Simulation summary

With r2SCAN meta-GGA, we obtain for ordered VW2.5Mo0.5 [Pbam, orthorhombic] a Mo quadrupolar coupling constant CQ (absolute value) of 1.22 MHz and a highest ν_NQR(Mo) of 0.345 MHz.
With r2SCAN meta-GGA, we obtain for NbEuBa2O6 [C2/c, monoclinic] (remark: without LO-TO splitting) an ω_max(Γ) of 773 1/cm.
Calculations on holes in Tm(OH)2Cl [P21/m] with r2SCAN with spin–orbit coupling yield a thermopower at 300 K for a doping level of 1e+18 cm⁻³ of 576 μV/K, a thermopower at 300 K for a doping level of 1e+19 cm⁻³ of 379 μV/K, a thermopower at 300 K for a doping level of 1e+20 cm⁻³ of 194 μV/K and a thermopower at 300 K for a doping level of 1e+21 cm⁻³ of 67 μV/K.
With Boltzmann equation in r2SCAN+rVV10, we obtain for Ba2ZnSb2 [Ibam] a Wigner coherence term as a fraction of the total lattice thermal conductivity at 300 K (r2SCAN, Boltzmann transport) of 5.97 %, a κph anisotropy ratio (max/min, 300 K, r2SCAN-BTE) of 1.44, a 300 K lattice thermal conductivity (LTC) in the lowest-κ direction from r2SCAN Boltzmann transport calculations of 1.36 W m⁻¹ K⁻¹, a r2SCAN Boltzmann-equation mean phonon linewidth relative to frequency at 300 K of 1.71 % and an orientation-averaged phonon thermal conductivity at 300 K from r²SCAN Boltzmann transport calculations of 1.67 W m⁻¹ K⁻¹.
Calculations on a v_Be center in Sn2CdBeAs4 [I-4, tetragonal] with r2SCAN+rVV10 with HSE06 band edges (remark: further charges may be stable) yield a ZPL energy for electron capture by the 0 charge state of 0.66 eV and a reorganization energy for electron capture by the q = 0 defect of 1.07 eV.
Calculations on Ta2B [I4/mcm, tetragonal] with r2SCAN meta-GGA yield a Ta 5d PDOS at EF (states/eV/Ta atom) of 0.56 and a B 2p PDOS at EF (states/eV/B atom) of 0.067.
With r2SCAN meta-GGA, we obtain for GaRh3Mg3 [Cmmm, orthorhombic] an unscreened Drude plasma energy of 4.65 eV, a minimum principal-axis bare plasma energy ħω_p,min of 4.40 eV, a lowest plasmon frequency of 16.19 eV, a −Re(ε)/Im(ε) at a wavelength of 633 nm of 0.16, a solar energy absorption of an opaque layer of 44 % and a daylight transmittance of a 10 nm film of 31 %.
With r2SCAN meta-GGA, we obtain for CuPd5P [P4/mmm, tetragonal] a mean Bader atomic volume of palladium of 15.6 Å3, a mean Bader atomic volume of copper of 11.7 Å3 and a mean Bader atomic volume of phosphorus of 11.9 Å3.
With r2SCAN+rVV10, we obtain for CaNaK2Br5 [Cmc21, orthorhombic] an energy separation between the two highest valence bands of 0.00 eV.
Calculations on a v_Ga center in GaZnON [Pca21, orthorhombic] (atomic chemical potentials pinned by the products of host decomposition) with r2SCAN with HSE06 band edges (remark: further charges may be stable) yield a formation energy ΔEf with the Fermi level at the center of the bandgap of 6.55 eV.
Calculations on holes in Zn2InO2(PO4) [C2/c] with r2SCAN with spin–orbit coupling yield a thermopower at 900 K for a doping level of 1e+18 cm⁻³ of 820 μV/K, a thermopower at 900 K for a doping level of 1e+19 cm⁻³ of 622 μV/K, a thermopower at 900 K for a doping level of 1e+20 cm⁻³ of 423 μV/K and a thermopower at 900 K for a doping level of 1e+21 cm⁻³ of 226 μV/K.
With DFT (PBEsol), we obtain for ordered LiSr0.5Ca0.5Sb [P-3m1, trigonal] a G_VRH of 30.68 GPa, a polycrystalline Young's modulus (Hill) of 72.39 GPa, an elastic tensor component C11 of 88.25 GPa, an elastic tensor component C12 of 16.56 GPa and an elastic tensor component C13 of 20.24 GPa.
Calculations on conduction electrons in Pd4Hf3As4 [Pm, monoclinic] with r2SCAN with spin–orbit coupling (remark: The undoped crystal's own electrons and holes change the coefficient by 10 μV/K or more up to 10²⁰ per cm³ at 300 K, up to 10²¹ at 600 K and up to 10²¹ at 900 K, and the second set's often at heavier doping and lower temperature too. Those values, of which some even have their sign reversed, hang on the overlap, and on giving electrons and holes the same relaxation time. r2SCAN can close a real gap. HSE06 gives these bands no gap) yield a thermopower at 900 K for a doping level of 1e+18 cm⁻³ of 8 μV/K, a thermopower at 900 K for a doping level of 1e+19 cm⁻³ of 7 μV/K, a thermopower at 900 K for a doping level of 1e+20 cm⁻³ of -1 μV/K and a thermopower at 900 K for a doping level of 1e+21 cm⁻³ of -46 μV/K.
Calculations on Ba6N2Te3 [R-3c, rhombohedral] with r2SCAN+rVV10 yield a hole effective mass in the ab plane of 3.3 m0 and a hole effective mass along the c axis of 1.0 m0.
Calculations on Zn4BeS4Te [R3m, rhombohedral] with r2SCAN meta-GGA yield a min. optical phonon freq. at Γ (imag. as negative) of 38.10 1/cm.
Calculations on valence-band holes in CdCl2-type MgCl2 with r2SCAN with spin–orbit coupling yield a maximum PF/τ at 300 K of 11 ×10¹⁰ W/(m K² s), a maximum PF/τ at 600 K of 28 ×10¹⁰ W/(m K² s) and a maximum PF/τ at 900 K of 48 ×10¹⁰ W/(m K² s).
Calculations on HfSiO4 [I41/amd] with Boltzmann equation in r2SCAN yield a Wigner coherence term as a fraction of the total lattice thermal conductivity at 300 K (r2SCAN, Boltzmann transport) of 2.00 %, a κph anisotropy ratio (max/min, 300 K, r2SCAN-BTE) of 1.15, a 300 K lattice thermal conductivity (LTC) in the lowest-κ direction from r2SCAN Boltzmann transport calculations of 19.34 W m⁻¹ K⁻¹, a r2SCAN Boltzmann-equation mean phonon linewidth relative to frequency at 300 K of 1.00 % and an orientationally averaged κ_lat at 300 K from r2SCAN of 20.3 W m⁻¹ K⁻¹. Experimentally, it has a thermal conductivity of 11 W/(m K) (polycrystal, 295 K).
With vdW-DF2, we obtain for Mg2PdCu3 [R-3m] a near-Fermi-level density of states (DOS, window half-width ≈ 0.4 eV) of 0.320 states/eV per atom.
With HSE06 hybrid DFT, we obtain for rock salt AgBr [Fm-3m, cubic] a calculated E_gap of 2.03 eV. In experiments on it, the band gap is 2.68 eV.
With HSE06 hybrid DFT, we obtain for InAu2Y3 [P4/mmm, tetragonal] ((100) plane strained biaxially by +2%) a near-Fermi-level density of states (DOS, window half-width ≈ 0.2 eV) of 0.462 states/eV per atom, a strain energy of 9.373 meV atom⁻¹ and a mean biaxial stress (tension positive) of 3.013 GPa.
Calculations on Ba2GeBiAs [P21/m, monoclinic] with r2SCAN+rVV10 yield an As 4p PDOS at EF (states/eV/As atom) of 0.089.
With r2SCAN+rVV10, we obtain for C9H7Mo2N7O6 [P-1, triclinic] a C24 of -1.6 GPa, a C25 of -5.0 GPa, a C26 of 0.8 GPa, a C34 of 13.1 GPa, a C35 of 22.0 GPa and a C36 of 3.8 GPa.
With r2SCAN meta-GGA, we obtain for the 121Sb Mössbauer spectrum of Ni2PdSb [Pmmn] a Sb Mössbauer isomer shift with respect to InSb of 2.83 mm/s, an antimony nuclear quadrupole coupling e²Qq of 0.91 mm/s, a main component Vzz of the EFG tensor at Sb of -2.08 ×10²¹ V/m² and a ηQ(Sb) of 0.73.
Calculations on Sc2S3 [Fddd] (-1.6% uniaxial strain along [001]) with r2SCAN meta-GGA yield an average volume per atom of 21.2 A^3/atom.
With r2SCAN+rVV10, we obtain for Ba3SiO [Pnma] an E_hull of 0.0 meV atom⁻¹, a crystal binding energy relative to isolated atoms of 4.32 eV atom⁻¹ and a ρ of 4.99 g/cm3.
Calculations on ordered CuIn0.5Ga0.5TeSe [C2, monoclinic] with r2SCAN+rVV10 yield a main component Vzz of the EFG tensor at In of 1.87 ×10²¹ V/m², a ηQ(In) of 0.79, an In quadrupolar coupling constant CQ (absolute value) of 34.9 MHz, a highest ν_NQR(In) of 5.52 MHz, a main component Vzz of the EFG tensor at Ga of -1.40 ×10²¹ V/m² and a ηQ(Ga) of 0.02.
With r2SCAN meta-GGA, we obtain for Bi2Ti2Na2O [I4/mmm, tetragonal] a main component Vzz of the EFG tensor at O of -2.15 ×10²¹ V/m², a ηQ(O) of 0.09, an O quadrupolar coupling constant CQ (absolute value) of 1.33 MHz and a highest ν_NQR(O) of 0.398 MHz.
Calculations on ZrP2O6H2 [P-3m1, trigonal] with r2SCAN+D3(BJ) yield an average volume per atom of 12.3 A^3/atom. When it is measured, the volume is 12.89 Å³/atom (diffraction).
Calculations on Ag3Pt5 [Amm2, orthorhombic] ((001) plane strained biaxially by +0.5%) with HSE06 hybrid DFT yield a near-Fermi-level density of states (DOS, window half-width ≈ 0.2 eV) of 0.576 states/eV per atom.
Calculations on Pt2YGe [Pnma, orthorhombic] with r2SCAN meta-GGA yield a calculated Eg (with SOC) of 0.00 eV.
With r2SCAN+rVV10, we obtain for SnHgCu2Se4 [Pmn21, orthorhombic] (at 300 kelvin) a single-grain lattice thermal conductivity κl (a axis, 100 nm grain) of 1.2 W m⁻¹ K⁻¹, an intragranular κ_lat along the b axis (grain size 100 nm) of 0.80 W m⁻¹ K⁻¹ and a lattice thermal conductivity along the c axis within a single 100 nm grain of 1.0 W m⁻¹ K⁻¹.
With r2SCAN meta-GGA, we obtain for NaGdZn6Ni8C32N32 [I-4, tetragonal] an enthalpy of formation of 0.14 eV atom⁻¹.